Simulation summary

KSrTiTaO6 (space group Cm); HSE06; calculated bandgap 3.2 eV
Sc2Rh3Au3 (space group Pmmm); HSE06; calculated bandgap 0.0 eV
Li3BaFeN3 (space group R-3); HSE06; calculated bandgap 2.5 eV
SnMg₂SiN₄ (space group I4̄2m, #121); HSE06; calculated bandgap 2.7 eV
PdO2 (space group P63mc), +0.5% biaxial strain in the (0001) plane; M06-SX; calculated bandgap 3.0 eV
ordered HfTe₀.₇₅Se₁.₂₅ (space group Pm, #6); r²SCAN (remark: without spin-orbit coupling); calculated bandgap 0.1 eV
B6NAs5 (space group Pmm2), on the lattice of B6NP5; HSE06; calculated bandgap 0.9 eV
Ru₂V₂Y (space group I4/mmm, #139); r²SCAN; calculated bandgap 0.0 eV
MnAgO₂ (space group C2/m, #12), +2% biaxial strain in the (100) plane; HISS (remark: not the ground state; doubtful); calculated bandgap 2.8 eV; vs measured: unstrained MnAgO2 (C2/m): band gap = 1.43 eV (powder, indirect optical transition)
elpasolite InAgCs₂Cl₆; HSE06; calculated bandgap 2.4 eV
NaB₁₂CP (space group Ima2, #46); HSE06; calculated bandgap 3.4 eV
Na2CaPbF8 (space group Pmmm); HSE06; calculated bandgap 3.1 eV